Task: give the experimental result for RhF3 (VF3 type, R-3c, hexagonal axes, 24 atoms per cell).
Answer: conventional cell volume 280 Å³

Q: What conventional cell volume has been measured for NaMnO2 (C2/m, 8 atoms per cell, diffraction)?
A: 86 Å³.

Q: What conventional cell volume has been measured for CaLaGaO4 (Pna21, Z = 4, diffraction)?
A: 434 Å³.

Q: What conventional cell volume has been measured for PrN (Fm-3m, Z = 4, diffraction)?
A: 134 Å³.

Task: give the experimental result for CuH4C3IN (P-1, 20 atoms per cell, 293 K, diffraction).
Answer: conventional cell volume 262 Å³

Task: give the experimental result for ZnFe2O4 (Fd-3m, Z = 8, diffraction).
Answer: conventional cell volume 602 Å³

Q: What conventional cell volume has been measured for InAs (F-43m, 8 atoms per cell, 300 K, Debye-Scherrer powder XRD)?
A: 222 Å³.

Task: give the experimental result for LuBi (NaCl type, Fm-3m, Z = 4).
Answer: conventional cell volume 233 Å³

Task: give the experimental result for SrDy2O4 (orthorhombic, Pnam, Pnma, 28 atoms per cell, 0.1 K, Pnam setting, powder neutron diffraction).
Answer: conventional cell volume 411 Å³

Task: give the experimental result for VO (Fm-3m, 8 atoms per cell).
Answer: conventional cell volume 68 Å³

Task: give the experimental result for C5H6O7Y (P-1, Z = 2, 295 K, diffraction).
Answer: conventional cell volume 378 Å³

Task: give the experimental result for C10H8Cl4N2Pd (P-1, Z = 1, 150 K, diffraction).
Answer: conventional cell volume 332 Å³

Q: What conventional cell volume has been measured for Ag3CuS2 (jalpaite, I41/amd, 48 atoms per cell, 298 K)?
A: 884 Å³.

Q: What conventional cell volume has been measured for Ta2CS2 (P-3m1, 5 atoms per cell, experimental cell quoted from ICSD 23790)?
A: 79 Å³.

Q: What conventional cell volume has been measured for Ba2MnMoO6 (Fm-3m, 40 atoms per cell, diffraction)?
A: 548 Å³.

Task: give the experimental result for Cs2MgP4H8O16 (P-1, Z = 1, 173 K, diffraction).
Answer: conventional cell volume 393 Å³